DFT results

According to r2SCAN, tetragonal GaInAs<sub>2</sub> (space group I-42d) has a shear modulus (Hill average) of 37.01 GPa, a Young's modulus (Hill average) of 93.45 GPa, an elastic constant C11 of 99.87 GPa, an elastic constant C12 of 48.75 GPa and an elastic constant C13 of 48.90 GPa.
At the PBEsol level, tetragonal BaCu<sub>2</sub>Se<sub>2</sub> (space group I4/mmm) shows a shear modulus (Hill average) of 24.74 GPa, a Young's modulus (Hill average) of 65.93 GPa, an elastic constant C11 of 121.7 GPa, an elastic constant C12 of 26.54 GPa and an elastic constant C13 of 47.31 GPa.
At the PET-OMat-S (machine-learned potential) level, Ru2GeSi (space group P4/mmm) shows a shear modulus (Hill average) of 95.28 GPa, a Young's modulus (Hill average) of 250.7 GPa, an elastic constant C11 of 439.7 GPa, an elastic constant C12 of 117.5 GPa, an elastic constant C13 of 126.1 GPa and an elastic constant C33 of 418.5 GPa.
At the PET-OMAD-S (machine-learned potential) level, rock-salt RbF shows a shear modulus (Hill average) of 14.91 GPa, a Young's modulus (Hill average) of 38.10 GPa, an elastic constant C11 of 58.90 GPa, an elastic constant C12 of 13.37 GPa, an elastic constant C44 of 11.16 GPa and a Poisson's ratio (Hill average) of 0.278. When it is measured, the shear modulus is 12.7 GPa, the Young's modulus is 33.35 GPa (NaCl structure, polycrystal, 298 K, Voigt-Reuss-Hill average of single-crystal constants, from single-crystal elastic constants), the C11 is 55.25 GPa (NaCl structure, single crystal, 298 K, adiabatic, ultrasonic), the C12 is 12.5 GPa (rock salt, single crystal), the C44 is 9.5 GPa (rock-salt) and the Poisson's ratio is 0.299 (NaCl structure, polycrystal, 298 K, Voigt-Reuss-Hill average of single-crystal constants, from single-crystal elastic constants).
At the PBEsol level, trigonal Cd<sub>2</sub>MgF<sub>6</sub> (space group P-3m1) shows a shear modulus (Hill average) of 27.85 GPa, a Young's modulus (Hill average) of 76.90 GPa, an elastic constant C11 of 136.1 GPa, an elastic constant C12 of 88.31 GPa and an elastic constant C13 of 93.97 GPa.
According to PBEsol, A15 V<sub>3</sub>Sb (space group Pm-3n) has a shear modulus (Hill average) of 88.28 GPa, a Young's modulus (Hill average) of 229.5 GPa, an elastic constant C11 of 342.5 GPa, an elastic constant C12 of 115.4 GPa, an elastic constant C44 of 74.55 GPa and a Poisson's ratio (Hill average) of 0.300.
At the PET-OMAD-S (machine-learned potential) level, AlB2-type ZrB<sub>2</sub> (space group P6/mmm) (at 10 GPa) shows a shear modulus (Hill average) of 223.8 GPa, a Young's modulus (Hill average) of 519.3 GPa, an elastic constant C11 of 569.0 GPa, an elastic constant C12 of 58.57 GPa, an elastic constant C13 of 158.8 GPa and an elastic constant C33 of 406.5 GPa. Experiment gives ZrB2 (P6/mmm) at ambient pressure a shear modulus of 225 GPa (298 K, common value for TiB2, ZrB2 and HfB2), a C11 of 567.8 GPa (single crystal, 300 K) and a C13 of 120.5 GPa (single crystal, 300 K). Experiment gives ZrB2 (hexagonal, P6/mmm) at ambient pressure a Young's modulus of 490 GPa (293 K), a C12 of 57 GPa and a C33 of 436 GPa.
At the PBEsol level, cubic AlP shows a shear modulus (Hill average) of 46.04 GPa, a Young's modulus (Hill average) of 117.4 GPa, an elastic constant C11 of 128.4 GPa, an elastic constant C12 of 66.20 GPa, an elastic constant C44 of 59.86 GPa and a highest zone-centre vibration of the computed cell of 435.1 cm⁻¹.
At the EAM (force field) level, tetragonal TaNi<sub>3</sub> shows a shear modulus (Hill average) of 86.60 GPa, a Young's modulus (Hill average) of 229.6 GPa, an elastic constant C11 of 305.2 GPa, an elastic constant C12 of 208.2 GPa, an elastic constant C13 of 169.8 GPa and an elastic constant C33 of 276.8 GPa.
According to PET-MAD-S 1.6 (machine-learned potential), TiMoGe2 (space group P4mm) has a shear modulus (Hill average) of 86.15 GPa, a Young's modulus (Hill average) of 215.5 GPa, an elastic constant C11 of 250.9 GPa, an elastic constant C12 of 73.39 GPa, an elastic constant C13 of 79.13 GPa and an elastic constant C33 of 346.7 GPa.
At the PET-OMAD-S (machine-learned potential) level, tetragonal SrRh<sub>2</sub>P<sub>2</sub> (space group I4/mmm) shows a shear modulus (Hill average) of 36.65 GPa, a Young's modulus (Hill average) of 95.69 GPa, an elastic constant C11 of 181.5 GPa, an elastic constant C12 of 83.18 GPa, an elastic constant C13 of 49.51 GPa and an elastic constant C33 of 83.94 GPa.
According to PET-OMAD-S (machine-learned potential), LT-TiPtGe (at 6 GPa) has a shear modulus (Hill average) of 62.84 GPa, a Young's modulus (Hill average) of 169.9 GPa, an elastic constant C11 of 245.4 GPa, an elastic constant C12 of 163.5 GPa, an elastic constant C44 of 83.71 GPa and a Poisson's ratio (Hill average) of 0.352.
According to PBEsol, orthorhombic Ga<sub>4</sub>As<sub>3</sub>Sb (space group Amm2) (remark: doubtful) has a shear modulus (Hill average) of 37.75 GPa, a Young's modulus (Hill average) of 94.58 GPa, a Poisson's ratio (Hill average) of 0.253, a Vickers hardness (empirical estimate) of 5.700 GPa, a longitudinal speed of sound in a polycrystal of 4.607 km/s and a transverse speed of sound in a polycrystal of 2.650 km/s.
According to PBEsol, Ge3Si (space group P-4m2) (+3% uniaxial strain along [001]) has a shear modulus (Hill average) of 52.22 GPa, a Young's modulus (Hill average) of 125.4 GPa, an elastic constant C11 of 152.7 GPa, an elastic constant C12 of 17.30 GPa, an elastic constant C13 of 40.13 GPa and an elastic constant C33 of 128.0 GPa.
At the MACE-MPA-0 (machine-learned potential) level, tetragonal RuIrGeV (space group P4mm) shows a shear modulus (Hill average) of 68.36 GPa, a Young's modulus (Hill average) of 186.7 GPa, an elastic constant C11 of 351.1 GPa, an elastic constant C12 of 141.7 GPa, an elastic constant C13 of 194.2 GPa and an elastic constant C33 of 326.9 GPa.
At the PBEsol level, Sc3AlO6 (space group R3) shows a shear modulus (Hill average) of 92.23 GPa, a Young's modulus (Hill average) of 238.8 GPa, a highest zone-centre vibration of the computed cell of 660.5 cm⁻¹, an energy of mixing from Sc2O3 and Al2O3 in the R-3c structure of 34.57 meV/atom, a Poisson's ratio (Hill average) of 0.294 and a longitudinal speed of sound in a polycrystal of 8.890 km/s.